Computed values

With PET-OMAD-S (machine-learned potential), we obtain for InAlN2 (R3m, No. 160) a min. optical phonon freq. at Γ (imag. as negative) of 134.9 cm⁻¹, an average linear CTE at room temperature of 4.069 ppm/°C, a linear thermal expansion coefficient perpendicular to the c axis at room temperature of 4.917 ppm/°C, an α_c at room temperature of 2.371 ppm/°C, a mean Gruneisen parameter ⟨γ⟩ (300 K) of 0.842 and a C_p at room temperature of 71.44 J/(mol K).
Calculations on LiMgPtSn (F-43m, No. 216) with DFT-PBEsol yield a min. optical phonon freq. at Γ (imag. as negative) of 120.5 cm⁻¹, an average linear CTE at room temperature of 15.45 ppm/°C, a mean Gruneisen parameter ⟨γ⟩ (300 K) of 1.955, a C_p at room temperature of 94.60 J/(mol K) and an entropy (298.15 K) of 131.64 J/(mol K).
Calculations on 4H diamond (C) (P63/mmc) with DFT-PBEsol yield a min. optical phonon freq. at Γ (imag. as negative) of 388.2 cm⁻¹, an average linear CTE at room temperature of 1.025 ppm/°C, a linear thermal expansion coefficient perpendicular to the c axis at room temperature of 0.985 ppm/°C, an α_c at room temperature of 1.105 ppm/°C, a mean Gruneisen parameter ⟨γ⟩ (300 K) of 0.745 and a C_p at room temperature of 6.323 J/(mol K). In the lab, C (diamond, Fd-3m) shows a linear thermal expansion coefficient of 1 10⁻⁶/K (298 K), a Grüneisen parameter of 1.1 (293 K, from expansion) and a heat capacity of 6.113 J/(mol K) (298 K). In the lab, C (graphite, P63/mmc) shows a linear thermal expansion coefficient of 1 10⁻⁶/K (in the basal plane, mean coefficient) and a linear thermal expansion coefficient of 26 10⁻⁶/K (along c, 291 K).
With PET-OMAD-S (machine-learned potential), we obtain for monoclinic Ga2S3 (Cc) a min. optical phonon freq. at Γ (imag. as negative) of 69.85 cm⁻¹, an average linear CTE at room temperature of 14.71 ppm/°C, a mean Gruneisen parameter ⟨γ⟩ (300 K) of 0.790, a C_p at room temperature of 112.55 J/(mol K) and an entropy (298.15 K) of 145.00 J/(mol K). In the lab, it shows a heat capacity of 112.6 J/(mol K) (monoclinic ordered metal-deficient zinc blende, powder, 298 K, Tian-Calvet and relaxation calorimetry) and a standard entropy of 142 J/(mol K).
With DFT-PBEsol, we obtain for hydrophilite (calcium chloride) (CaCl2) a min. optical phonon freq. at Γ (imag. as negative) of 39.20 cm⁻¹, a mean Gruneisen parameter ⟨γ⟩ (300 K) of 1.101, a C_p at room temperature of 72.66 J/(mol K) and an entropy (298.15 K) of 111.72 J/(mol K). As measured, it has a heat capacity of 72.63 J/(mol K) (298 K) and a standard entropy of 104.6 J/(mol K) (hydrophilite, 298.15 K).
With PET-OMAD-S (machine-learned potential), we obtain for AlB2-type ZrB2 (P6/mmm) (at 10 GPa) a min. optical phonon freq. at Γ (imag. as negative) of 470.3 cm⁻¹, an average linear CTE at room temperature of 5.540 ppm/°C, a linear thermal expansion coefficient perpendicular to the c axis at room temperature of 4.294 ppm/°C, an α_c at room temperature of 8.032 ppm/°C, a mean Gruneisen parameter ⟨γ⟩ (300 K) of 1.545 and a C_p at room temperature of 48.06 J/(mol K). Experimentally, ZrB2 (P6/mmm) at ambient pressure has a linear thermal expansion coefficient of 6 10⁻⁶/K (298 to 1273 K, approximate), a linear thermal expansion coefficient of 6.6 10⁻⁶/K (polycrystal, in the basal plane, 298 to 1023 K, high-temperature X-ray diffraction) and a heat capacity of 12 cal/(mol K) (293 K). Experimentally, ZrB2 (hexagonal, P6/mmm) at ambient pressure has a linear thermal expansion coefficient of 5.9 10⁻⁶/K (along c, 298 to 1273 K).
With PET-OMAD-S (machine-learned potential), we obtain for chalcopyrite-type zinc tin phosphide (ZnSnP2) a min. optical phonon freq. at Γ (imag. as negative) of 78.77 cm⁻¹, an average linear CTE at room temperature of 4.875 ppm/°C, a mean Gruneisen parameter ⟨γ⟩ (300 K) of 0.613, a C_p at room temperature of 89.92 J/(mol K) and an entropy (298.15 K) of 120.96 J/(mol K). In experiments on it, the standard entropy is 138.6 J/(mol K).
With DFT-PBEsol, we obtain for rutile-type iridium dioxide (IrO2) a min. optical phonon freq. at Γ (imag. as negative) of 172.5 cm⁻¹, an average linear CTE at room temperature of 2.711 ppm/°C, a mean Gruneisen parameter ⟨γ⟩ (300 K) of 0.869, a C_p at room temperature of 52.65 J/(mol K) and an entropy (298.15 K) of 49.50 J/(mol K). Experimentally, it has a linear thermal expansion coefficient of 3.8 10⁻⁶/K (in the basal plane, 300 K), a heat capacity of 60 J/(mol K) (298.15 K) and a standard entropy of 51 J/(mol K) (tetragonal, 298 K).
With PET-OMAD-S (machine-learned potential), we obtain for VFe2Al (Fm-3m, No. 225) a min. optical phonon freq. at Γ (imag. as negative) of 243.3 cm⁻¹, an average linear CTE at room temperature of 7.876 ppm/°C, a mean Gruneisen parameter ⟨γ⟩ (300 K) of 1.659, a C_p at room temperature of 86.64 J/(mol K) and an entropy (298.15 K) of 83.08 J/(mol K).
With DFT-PBEsol, we obtain for Ga4P3As (P-4m2, No. 115) a min. optical phonon freq. at Γ (imag. as negative) of 73.60 cm⁻¹, a relative permittivity ε_r (electronic contribution, averaged over directions) of 11.33, an average linear CTE at room temperature of 5.272 ppm/°C, a mean Gruneisen parameter ⟨γ⟩ (300 K) of 0.722, a C_p at room temperature of 178.24 J/(mol K) and an entropy (298.15 K) of 223.28 J/(mol K).
Calculations on AlB2-type yttrium diboride (YB2) with PET-OMAD-S (machine-learned potential) yield a min. optical phonon freq. at Γ (imag. as negative) of 349.1 cm⁻¹, an average linear CTE at room temperature of 7.388 ppm/°C, a linear thermal expansion coefficient perpendicular to the c axis at room temperature of 8.016 ppm/°C, an α_c at room temperature of 6.132 ppm/°C, a mean Gruneisen parameter ⟨γ⟩ (300 K) of 1.348 and a C_p at room temperature of 54.54 J/(mol K). Experimentally, it has a linear thermal expansion coefficient of 9.4 10⁻⁶/K (AlB2 type, along a, 293 to 873 K), a linear thermal expansion coefficient of 9.4 10⁻⁶/K (in the basal plane, 300 to 900 K) and a linear thermal expansion coefficient of 8.5 10⁻⁶/K (AlB2 type, along c, 293 to 873 K).
With DFT (LDA), we obtain for HfPtSi (F-43m) a min. optical phonon freq. at Γ (imag. as negative) of 188.1 cm⁻¹, a relative permittivity ε_r (electronic contribution, averaged over directions) of 15.28, an average linear CTE at room temperature of 5.940 ppm/°C, a mean Gruneisen parameter ⟨γ⟩ (300 K) of 1.556, a C_p at room temperature of 69.66 J/(mol K) and an entropy (298.15 K) of 93.09 J/(mol K).
Calculations on MgAgSb (F-43m) (at 1.5 GPa) with PET-OMAD-S (machine-learned potential) yield a min. optical phonon freq. at Γ (imag. as negative) of 139.2 cm⁻¹, an average linear CTE at room temperature of 15.74 ppm/°C, a mean Gruneisen parameter ⟨γ⟩ (300 K) of 1.817, a C_p at room temperature of 73.68 J/(mol K) and an entropy (298.15 K) of 118.92 J/(mol K). In the lab, MgAgSb (F-43m) at ambient pressure shows a linear thermal expansion coefficient of 21 10⁻⁶/K (300 to 693 K, high-temperature powder X-ray diffraction).
With DFT-PBEsol, we obtain for Co4GeSi3 (R3) a min. optical phonon freq. at Γ (imag. as negative) of 185.7 cm⁻¹, an average linear CTE at room temperature of 9.006 ppm/°C, a mean Gruneisen parameter ⟨γ⟩ (300 K) of 1.859, a C_p at room temperature of 175.52 J/(mol K) and an entropy (298.15 K) of 175.68 J/(mol K).
With DFT-PBEsol, we obtain for disodium oxide (Na2O) (Fm-3m, No. 225) (pressurized to 7.5 GPa) a min. optical phonon freq. at Γ (imag. as negative) of 276.6 cm⁻¹, an average linear CTE at room temperature of 15.24 ppm/°C, a mean Gruneisen parameter ⟨γ⟩ (300 K) of 1.290, a C_p at room temperature of 65.19 J/(mol K) and an entropy (298.15 K) of 64.50 J/(mol K). As measured, Na2O (C1 type, Fm-3m) at ambient pressure has a heat capacity of 68.2 J/(mol K) (298 K). As measured, Na2O (Fm-3m) at ambient pressure has a standard entropy of 72.8 J/(mol K) (298 K).
With DFT-PBEsol, we obtain for KSnP (P63mc, No. 186) a min. optical phonon freq. at Γ (imag. as negative) of 40.99 cm⁻¹, an average linear CTE at room temperature of 15.88 ppm/°C, a linear thermal expansion coefficient perpendicular to the c axis at room temperature of 10.49 ppm/°C, an α_c at room temperature of 26.66 ppm/°C, a mean Gruneisen parameter ⟨γ⟩ (300 K) of 1.079 and a C_p at room temperature of 71.70 J/(mol K).
Calculations on WMo3 (P4/mmm) with DFT-PBEsol yield a min. optical phonon freq. at Γ (imag. as negative) of 134.8 cm⁻¹, an average linear CTE at room temperature of 4.890 ppm/°C, a linear thermal expansion coefficient perpendicular to the c axis at room temperature of 5.129 ppm/°C, an α_c at room temperature of 4.412 ppm/°C, a mean Gruneisen parameter ⟨γ⟩ (300 K) of 1.684 and a C_p at room temperature of 95.40 J/(mol K).
With PET-OMAD-S (machine-learned potential), we obtain for AgCuAl2 (R3m, No. 160) a min. optical phonon freq. at Γ (imag. as negative) of 40.22 cm⁻¹, an average linear CTE at room temperature of 16.59 ppm/°C, a mean Gruneisen parameter ⟨γ⟩ (300 K) of 1.927, a C_p at room temperature of 95.96 J/(mol K) and an entropy (298.15 K) of 132.28 J/(mol K).
Calculations on TaW2 (I4/mmm, No. 139) with PET-OMAD-S (machine-learned potential) yield a min. optical phonon freq. at Γ (imag. as negative) of 153.8 cm⁻¹, an average linear CTE at room temperature of 5.294 ppm/°C, a mean Gruneisen parameter ⟨γ⟩ (300 K) of 1.637, a C_p at room temperature of 72.12 J/(mol K) and an entropy (298.15 K) of 103.71 J/(mol K).
With PET-OMAD-S (machine-learned potential), we obtain for ZnCdSeTe (Pmm2) a min. optical phonon freq. at Γ (imag. as negative) of 45.96 cm⁻¹, an average linear CTE at room temperature of 6.973 ppm/°C, a mean Gruneisen parameter ⟨γ⟩ (300 K) of 0.725, a C_p at room temperature of 96.72 J/(mol K) and an entropy (298.15 K) of 169.84 J/(mol K).
Calculations on ScAl2N3 (P3m1) with DFT-PBEsol yield a min. optical phonon freq. at Γ (imag. as negative) of 118.1 cm⁻¹, an average linear CTE at room temperature of 3.023 ppm/°C, a linear thermal expansion coefficient perpendicular to the c axis at room temperature of 3.089 ppm/°C, an α_c at room temperature of 2.890 ppm/°C, a mean Gruneisen parameter ⟨γ⟩ (300 K) of 0.676 and a C_p at room temperature of 100.20 J/(mol K).
With DFT-PBEsol, we obtain for Cd2ZnSe3 (I-4m2, No. 119) a min. optical phonon freq. at Γ (imag. as negative) of 41.36 cm⁻¹, an average linear CTE at room temperature of 5.129 ppm/°C, a mean Gruneisen parameter ⟨γ⟩ (300 K) of 0.566, a C_p at room temperature of 144.06 J/(mol K) and an entropy (298.15 K) of 245.46 J/(mol K).
Calculations on C54 TiSi2 (Fddd) (at 12 GPa) with PET-OMAD-S (machine-learned potential) yield a min. optical phonon freq. at Γ (imag. as negative) of 170.6 cm⁻¹, an average linear CTE at room temperature of 8.030 ppm/°C, a mean Gruneisen parameter ⟨γ⟩ (300 K) of 1.700, a C_p at room temperature of 62.94 J/(mol K) and an entropy (298.15 K) of 55.65 J/(mol K). In the lab, TiSi2 (Fddd) at ambient pressure shows a linear thermal expansion coefficient of 10.5 10⁻⁶/K (293 to 1343 K), a heat capacity of 65.5 J/(mol K) (298.15 K) and a standard entropy of 61.086 J/(mol K) (298 K).
Calculations on CaCl2-type CaBr2 (Pnnm) with DFT-PBEsol yield a min. optical phonon freq. at Γ (imag. as negative) of 37.53 cm⁻¹, an average linear CTE at room temperature of 21.90 ppm/°C, a mean Gruneisen parameter ⟨γ⟩ (300 K) of 1.139, a C_p at room temperature of 74.10 J/(mol K) and an entropy (298.15 K) of 135.69 J/(mol K). In the lab, it shows a heat capacity of 75.05 J/(mol K) (298.15 K) and a standard entropy of 130 J/(mol K) (single crystal, 298 K).
With DFT-PBEsol, we obtain for α-germanium monotelluride (GeTe) (pressurized to 1.5 GPa) a min. optical phonon freq. at Γ (imag. as negative) of 69.57 cm⁻¹, an average linear CTE at room temperature of 12.10 ppm/°C, a linear thermal expansion coefficient perpendicular to the c axis at room temperature of 15.51 ppm/°C, an α_c at room temperature of 5.278 ppm/°C, a mean Gruneisen parameter ⟨γ⟩ (300 K) of 1.176 and a C_p at room temperature of 49.32 J/(mol K). When GeTe (R3m) at ambient pressure is measured, the linear thermal expansion coefficient is 23 10⁻⁶/K (298 K) and the heat capacity is 52 J/(mol K).
Calculations on Li2AuSn (F-43m, No. 216) with DFT-PBEsol yield a min. optical phonon freq. at Γ (imag. as negative) of 116.4 cm⁻¹, an average linear CTE at room temperature of 20.27 ppm/°C, a mean Gruneisen parameter ⟨γ⟩ (300 K) of 1.760, a C_p at room temperature of 94.44 J/(mol K) and an entropy (298.15 K) of 135.68 J/(mol K).
Calculations on PbCdSe2 (R-3m) with PET-OMAD-S (machine-learned potential) yield a min. optical phonon freq. at Γ (imag. as negative) of 62.76 cm⁻¹, an average linear CTE at room temperature of 21.04 ppm/°C, a mean Gruneisen parameter ⟨γ⟩ (300 K) of 2.258, a C_p at room temperature of 102.16 J/(mol K) and an entropy (298.15 K) of 192.44 J/(mol K).
With PET-OMAD-S (machine-learned potential), we obtain for aluminium hydride (AlH3) (R-3c, No. 167) (pressurized to 6 GPa) a min. optical phonon freq. at Γ (imag. as negative) of 262.0 cm⁻¹, an average linear CTE at room temperature of 7.365 ppm/°C, a linear thermal expansion coefficient perpendicular to the c axis at room temperature of 8.198 ppm/°C, an α_c at room temperature of 5.700 ppm/°C, a mean Gruneisen parameter ⟨γ⟩ (300 K) of 0.609 and a C_p at room temperature of 39.028 J/(mol K). As measured, AlH3 (hexagonal, R-3c) at ambient pressure has a heat capacity of 9.61 cal/(mol K) (298.15 K, calorimetry).
Calculations on GaAl2PAs2 (Cm, No. 8) with PET-OMAD-S (machine-learned potential) yield a min. optical phonon freq. at Γ (imag. as negative) of 78.63 cm⁻¹, an average linear CTE at room temperature of 3.673 ppm/°C, a mean Gruneisen parameter ⟨γ⟩ (300 K) of 0.470, a C_p at room temperature of 132.78 J/(mol K) and an entropy (298.15 K) of 169.92 J/(mol K).
With DFT-PBEsol, we obtain for stannite Cu2ZnGeSe4 (I-42m) a min. optical phonon freq. at Γ (imag. as negative) of 60.91 cm⁻¹, an average linear CTE at room temperature of 7.864 ppm/°C, a mean Gruneisen parameter ⟨γ⟩ (300 K) of 0.899, a C_p at room temperature of 190.40 J/(mol K) and an entropy (298.15 K) of 293.84 J/(mol K).
Calculations on antifluorite Rb2S (Fm-3m) with PET-OMAD-S (machine-learned potential) yield a min. optical phonon freq. at Γ (imag. as negative) of 79.77 cm⁻¹, an average linear CTE at room temperature of 31.16 ppm/°C, a mean Gruneisen parameter ⟨γ⟩ (300 K) of 1.612, a C_p at room temperature of 76.59 J/(mol K) and an entropy (298.15 K) of 143.43 J/(mol K). Experiment gives it a standard entropy of 32 cal/(mol K) (298 K).
Calculations on collapsed tetragonal Ca122 (CaFe2As2) (I4/mmm, No. 139) with PET-OMAD-S (machine-learned potential) yield a min. optical phonon freq. at Γ (imag. as negative) of 152.5 cm⁻¹, an average linear CTE at room temperature of 14.18 ppm/°C, a mean Gruneisen parameter ⟨γ⟩ (300 K) of 1.656, a C_p at room temperature of 116.05 J/(mol K) and an entropy (298.15 K) of 141.45 J/(mol K).